Reported measurements

CeRh2Ge2 (ThCr2Si2 type, I4/mmm, Z = 2) by measurement -> cell volume V 180.3 Å³, or 18.03 Å³ per atom
PrPO4 (P21/c, Z = 4, diffraction) by measurement -> cell volume V 295.2 Å³, or 12.30 Å³ per atom
Yb3Fe5O12 (Ia-3d, Z = 8, X-ray diffraction) by measurement -> cell volume V 1861 Å³, or 11.63 Å³ per atom
NaClO3 (P213, Z = 4, 295 K) by measurement -> cell volume V 284.4 Å³, or 14.22 Å³ per atom
BaSbPt (P-6m2, Z = 1) by measurement -> cell volume V 86.99 Å³, or 29.00 Å³ per atom
Rb2TcI6 (K2PtCl6 type, Fm-3m, Z = 4) by measurement -> cell volume V 1443 Å³, or 40.09 Å³ per atom
Zn2NCl (Pna21, Z = 4, 293 K, X-ray diffraction) by measurement -> cell volume V 269.5 Å³, or 16.85 Å³ per atom
Na4Ge2Te5 (P-1, 22 atoms per cell, diffraction) by measurement -> cell volume V 685.9 Å³, or 31.18 Å³ per atom
C7H8O (P21, 32 atoms per cell, 210 K, diffraction) by measurement -> cell volume V 306.1 Å³, or 9.56 Å³ per atom
NaZn(HO)3 (P42bc, 64 atoms per cell, X-ray structure analysis) by measurement -> cell volume V 625.3 Å³, or 9.77 Å³ per atom
CsI3 (Pnma, Z = 4, diffraction) by measurement -> cell volume V 759.3 Å³, or 47.45 Å³ per atom
CH2N2 (Cc, Z = 8, 296 K, diffraction) by measurement -> cell volume V 413.9 Å³, or 10.35 Å³ per atom
Ti2PTe2 (3R-Ta2CS2 type, R-3m, hexagonal axes, 15 atoms per cell, hexagonal setting, powder X-ray diffraction) by measurement -> cell volume V 326.8 Å³, or 21.79 Å³ per atom
CdF2 (Fm-3m, 12 atoms per cell, diffraction) by measurement -> cell volume V 156.4 Å³, or 13.03 Å³ per atom
Cd2Sb2O7 (Fd-3m, 88 atoms per cell, powder, X-ray diffraction) by measurement -> cell volume V 1079 Å³, or 12.26 Å³ per atom
LiPtF6 (R-3, hexagonal axes, Z = 3, 299 K, synchrotron powder XRD) by measurement -> cell volume V 298.8 Å³, or 12.45 Å³ per atom
ThCr2B6 (Immm, Z = 2, diffraction) by measurement -> cell volume V 174.1 Å³, or 9.67 Å³ per atom
Li2SO4 (P21/c, Z = 4, diffraction) by measurement -> cell volume V 328 Å³, or 11.71 Å³ per atom
Ho(HO)3 (P63/m, 14 atoms per cell) by measurement -> cell volume V 120.8 Å³, or 8.63 Å³ per atom
K6Al4Si6BH4ClO24 (P-421c, 92 atoms per cell, diffraction) by measurement -> cell volume V 1267 Å³, or 13.78 Å³ per atom
ThCrB4 (Pbam, 24 atoms per cell, X-ray diffraction) by measurement -> cell volume V 258.3 Å³, or 10.76 Å³ per atom
Na2Mg2Si6O15 (Cmce, 200 atoms per cell, diffraction) by measurement -> cell volume V 2543 Å³, or 12.71 Å³ per atom
GdHg (Pm-3m, 2 atoms per cell, diffraction) by measurement -> cell volume V 51.44 Å³, or 25.72 Å³ per atom
CI4 (I-42m, Z = 2, 298 K, neutron powder diffraction) by measurement -> cell volume V 394.7 Å³, or 39.47 Å³ per atom